Simulation summary

| Compound | Space group | Case | experimental value | Method | V/N [A^3/atom] |
|---|---|---|---|---|---|
| CrTa$_2$Te$_6$ | C2/m | - | - | r²SCAN+rVV10 | 27.2 |
| ilmenite-type NaNbO3 | R-3 | +1% biaxial strain in the (0001) plane | unstrained NaNbO3 (R-3): volume = 12.83 Å³/atom (diffraction) | DFT-r2SCAN | 13.0 |
| Sr4Ir6O19 | I23 | - | - | DFT-r2SCAN | 13.8 |
| AgNi$_2$Au$_2$Sn | Imm2 | - | - | DFT-PBEsol | 16.1 |
| skutterudite NdPt$_4$Ge$_{12}$ | - | - | - | DFT-r2SCAN | 19.0 |
| In$_4$Al$_2$NSbAs$_4$ | Pm | [100] axis strained uniaxially by +0.5% | - | r²SCAN+SOC | 25.1 |
| Ba$_8$Mn$_4$Ta$_2$Sb$_2$O$_{23}$ | I-4m2 | - | - | DFT-r2SCAN | 13.9 |
| white P | P-1 | - | volume = 26.47 Å³/atom (158 K, diffraction) | DFT (LDA) | 22.5 |
| V$_6$InGe | Pm-3 | - | - | DFT-r2SCAN | 14.8 |
| Zn$_2$PbSeS$_3$ | Cm | - | - | PBEsol+D3 | 22.2 |
| tetragonal PbTiO$_3$ | - | - | volume = 12.68 Å³/atom (298 K, diffraction) | MACE-MPA-0 (machine-learned potential) | 14.4 |
| Nb2Mo5 | C2/m | - | - | PET-OMAD-S (machine-learned potential) | 15.9 |
| RuOCl$_2$ | Immm | under an applied pressure of 6 GPa | - | optB88-vdW | 16.5 |
| Ca2NiRh4B4 | Fmmm | - | - | DFT-r2SCAN | 13.0 |
| TaSn2 | P6422 | - | TaSn2 (Fddd): volume = 22.04 Å³/atom (diffraction) | DFT-r2SCAN | 20.6 |
| Ni$_2$AgSn | P6$_3$/mmc | - | - | PET-OMat-S (machine-learned potential) | 15.6 |